LiGdZn2Ge2 in #194 by r²SCAN (remark: the magnetic order is undecided) => largest atomic moment 7.09 μB, magnetisation 0.78 T, size of the spin polarisation at Fermi level 37 %, lead of parallel spins over the best other order -1 meV per magnetic atom
A-site-ordered BaLaMn2O6(101) slab, top layer half a plane of BaO, then MnO2 by r²SCAN => moment within spheres of topmost atoms (Mn) 3.09 μB
CuAu-type copper indium sulfide by r²SCAN => strongest infrared line 302 cm-1, strongest infrared line's intensity 397 km/mol, total infrared intensity 983 km/mol, highest polar longitudinal frequency 329 cm-1
La2GaN(130) slab in #63 by r²SCAN => surface energy 0.8 J/m²
HIrSSe in #160 by MACE-MPA-0 (machine-learned potential) => elastic constant C44 5.01 GPa, Poisson's ratio (Hill average) 0.323
R-3m RbLuS2(0001) on Pnnm Bi2O2S(021) by r2SCAN+rVV10 => work of separation 0.631 J/m², shortest distance across 2.91 Å, interface dipole -2.27 eV
Ag2GaSe3 in #9 by r2SCAN+rVV10 => plasma frequency 2.15 eV, rms Fermi velocity 2.78 ×10⁵ m/s, resistivity times mean free path 31.9 ×10⁻¹⁶ Ω m², lowest plasma frequency 1.85 eV, highest plasma frequency 2.52 eV, resistivity times mean free path along best axis 22.5 ×10⁻¹⁶ Ω m²
AgBSi4N4 in #215 by BLYP => volume 31 Å³ per atom
K2BaThSe4 in P2/m by r2SCAN+rVV10 => mean electron effective mass 0.79 electron masses
ordered Mg0.5Cd0.5SnP2 in #82 by GW (G₀W₀@r2SCAN) => calculated least direct gap 1.78 eV, quasiparticle weight at valence top 0.76, quasiparticle weight at conduction bottom 0.78, calculated band gap with spin-orbit coupling 1.77 eV, calculated least direct gap with spin-orbit coupling 1.77 eV
ErMg2 in P63/mmc, (0001) surface, ending in Er over Mg by r²SCAN => work function 3.4 eV
Sr3Se2S in #71, electron carriers by r2SCAN + SOC => Seebeck coefficient at 600 K (doping 1e+18 per cm³) -582 μV/K, Seebeck coefficient at 600 K (doping 1e+19 per cm³) -385 μV/K, Seebeck coefficient at 600 K (doping 1e+20 per cm³) -196 μV/K, Seebeck coefficient at 600 K (doping 1e+21 per cm³) -60 μV/K
CaInAlS4 in #63 by r²SCAN => elastic constant (C44) 7.7 GPa, elastic constant (C55) 10.9 GPa, elastic constant (C66) 14.5 GPa
BeCdSn2As4 in #82, As vacancy, growth conditions most conducive to defect formation by r2SCAN+rVV10 with HSE06 band edges (remark: further charges may be stable) => formation energy with Fermi level in mid gap 1.26 eV
Ti(10-11)/CsCl(110) interface by r2SCAN+rVV10 (remark: this method failed a lab check: work of separation) => work of separation 0.595 J/m²
La2Ti2O7 (lanthanum dititanate) in #12 by vdW-DF3-opt2 => calculated smallest direct gap 4.125 eV [experiment: La2Ti2O7 (monoclinic perovskite, P21): band gap = 3.8 eV]
SbSBr in Pnma by optB88-vdW => formation energy -0.5 eV per atom
alpha-LiAlO2 in R-3m, temperature: 300 by Boltzmann equation in r2SCAN => mean lattice thermal conductivity in r2SCAN at 300 K 24.0 W/(m K), lattice thermal conductivity in its worst direction at 300 K by the Boltzmann equation in r2SCAN 10.86 W/(m K), ratio of the best direction's lattice thermal conductivity to the worst's at 300 K by the Boltzmann equation in r2SCAN 2.82, mean width of the phonons, as a share of their frequency, at 300 K by the Boltzmann equation in r2SCAN 1.40 %, share of the lattice thermal conductivity that is tunnelling between modes at 300 K by the Boltzmann equation in r2SCAN 2.00 % [experiment: LiAlO2 (P41212): thermal conductivity = 13.5 W/(m K) (300 K, experimental value quoted from Ortiz et al.)]
CoCu8 in #139 by SevenNet-0 (machine-learned potential) => volume 12 Å³ per atom
Ti5TaSb2 in P-4m2, neutral Sb vacancy, 32-atom cell by r²SCAN => mean outward shift of the defect site's first shell of neighbours -0.136 Å, largest shift of a host atom 0.958 Å
TaRh2Zn in #139 by r²SCAN => phonon energy below which half of the resistivity at 77 K lies 11 meV
Li2MgPuS4 in #10 by r²SCAN => electron density of states mass 17 m_e, effective density of conduction states at 300 K 1.8e+21 per cm³, distance to the next conduction band of its spin 0.00 eV, hole mass 4.5 m_e, hole density of states mass 5.6 m_e, effective density of valence states at 300 K 3.3e+20 per cm³
Ni6Sb2P in P-62m by r²SCAN => mean Bader basin volume (Ni) 11.6 Å³, mean Bader basin volume (Sb) 19.5 Å³, mean Bader basin volume (P) 12.4 Å³
Mn2WO5 in #15 by r2SCAN+U => mean spins with what they induce (Mn) 5 μB